With PBEsol0, we obtain for CaO (biaxially strained by -1% in the (110) plane) a calculated smallest valence-to-conduction band gap at the same k-point of 6.333 eV, an energy relative to the unstrained structure of 2.261 meV atom⁻¹ and an avg. in-plane stress (+ = tension) of -2.695 GPa. Experiment gives unstrained CaO (Fm-3m) a smallest direct gap of 7.08 eV (assigned to Γ though others put the least direct gap at X, at an unstated temperature).

Calculations on In4NP2As in P3m1, trigonal with PET-MAD-S 1.6 (machine-learned potential) yield a lowest optical phonon frequency at Γ (imaginary shown as negative) of 40.38 cm-1.

Calculations on an interstitial hydrogen atom at the interface of AlAs grown on (001)-oriented GaAs (at a coverage of 1.56 × 10¹⁴ atoms cm⁻²) with r2SCAN meta-GGA (remark: a nearly equal site gives another shift) yield an energy of segregation to the interface from within GaAs of -0.07 eV, an energy of segregation to the interface from within AlAs of 0.02 eV, a solute energy within AlAs referenced to that within GaAs of -0.09 eV and a band offset shift (AlAs − GaAs) of -0.09 eV.

With r2SCAN meta-GGA, we obtain for CrAlP2O2N4 in P2_1/m, monoclinic an E_form of -1.4 eV per atom.

With r2SCAN meta-GGA, we obtain for MoLaPO in P4/nmm, tetragonal a lightness in the CIE L*a*b* color space of 73, a CIE a* of -2, a b* of 4 and a CIELAB chroma of 4.

Calculations on ScYS3 in Pnma, orthorhombic (600 K) with r2SCAN meta-GGA yield a grain-interior phonon thermal conductivity parallel to a at 100 nm grain size of 1.2 W/m-K, a lattice contribution to the thermal conductivity along b within one grain of size 100 nm of 1.2 W/m-K and a lattice thermal conductivity along the c axis within a single 100 nm grain of 1.1 W/m-K.

With r2SCAN meta-GGA, we obtain for V4Gd3LaO16 in C222, orthorhombic an absolute difference between majority- and minority-spin VBM energies of 0.00 eV and an opposite-spin conduction band edge above the CBM of 0.03 eV.

Calculations on In_Hg (site 3 of 4) in Hg4MgTe5 in Cm, monoclinic (1/12 substitution) with GAM (remark: doubtful: it includes the strain energy of another functional's geometry) yield an energy of substitution of -0.3 eV.

With r2SCAN meta-GGA, we obtain for In4Rh5Mg in P4/mmm, tetragonal an optical dielectric constant (real part, 633 nm) of -1.2 and an imaginary part of the dielectric function at 633 nm of 18.

With r2SCAN+rVV10, we obtain for CsSmMnSe3 in Cmcm an RMS atomic displacement (Mn, a axis, 298 K) of 0.108 Å, an rms displacement of Mn along the b axis at 298 K of 0.134 Å, a u_rms,∥c(Mn, 298 K) of 0.102 Å, an RMS atomic displacement (Se, a axis, 298 K) of 0.107 Å, an rms displacement of Se along the b axis at 298 K of 0.120 Å and a u_rms,∥c(Se, 298 K) of 0.107 Å.

With DFT (PBEsol), we obtain for PtMo2Ta in Ama2, orthorhombic (remark: doubtful) an energy of mixing ΔE_mix (reference states: Mo3Pt and Ta3Pt, both in space group Pm-3n) of -29.91 meV atom⁻¹.

Calculations on a 2D form of TiP2S6 in R3, rhombohedral (N = 2 layers) with PET-MAD-S 1.6+D3(BJ) (machine-learned potential) yield a cleavage energy Ecl of 0.3 J/m².